Formula & Space group & Method & Volume per atom [Å³/atom] & observed \\
\hline
Na2Au & Pnma & DFT-r2SCAN & 23.8 & Na2Au (I4/mcm): volume 25.31 Å³/atom (diffraction) \\